DFT results

| Crystal | Space group | System | expt. | Theory | Remark | Result |
|---|---|---|---|---|---|---|
| Ca2RuH6 | Fm-3m | - | density = 3.32 g/cm³ (fluorite-type metal lattice) | DFT-r2SCAN | - | density 3.35 g/cm³; energy above competing phases -265 meV/atom; cohesive energy 3.43 eV/atom |
| CrRhTeO6 | P42nm | - | - | r2SCAN+U | - | magnetic moment 0.00 μB per atom |
| Ca₂CdAs₂ | Cmc2₁ | - | - | r2SCAN+rVV10 | without LO-TO splitting | highest zone-center phonon 249 cm⁻¹ |
| ordered Cd₂I₂.₅Cl₀.₅ | P3m1 | - | - | DFT-HSE06 | - | calculated band gap 2.56 eV |
| Y₂Se₃ | Pnma | no spin | - | DFT-r2SCAN | - | volume 24.7 Å³ per atom |
| MgMnF₄ | Pnc2 | - | - | r2SCAN+U+rVV10 | - | volume 11.7 Å³ per atom |
| alpha-cristobalite SiO₂ | - | (100) surface plane, 10.1 Å film | SiO2 (amorphous): surface electron affinity = 0.9 eV (300 K, approximate) | DFT-PBEsol | - | surface electron affinity 4.77 eV |
| YNi₂B₂C | I4/mmm | - | plasma energy = 4.25 eV (reflectance and EELS), plasma energy = 4.25 eV (by reflectance and electron energy loss) | DFT-PBEsol | - | density of states within about 0.2 eV of the Fermi level 0.478 states/eV per atom; Drude plasma energy (mean over directions) 4.590 eV; Drude plasma energy (in the basal plane) 4.773 eV; Drude plasma energy (along c) 4.199 eV; resistivity times mean free path, ρλ (mean over directions) 10.03 10⁻¹⁶ Ω m²; resistivity times mean free path, ρλ (in the basal plane) 9.248 10⁻¹⁶ Ω m² |